The first ionization potential is 6.02 eV for holmium, 6.11 eV for erbium, 6.18 eV for thulium and 6.25 eV for ytterbium.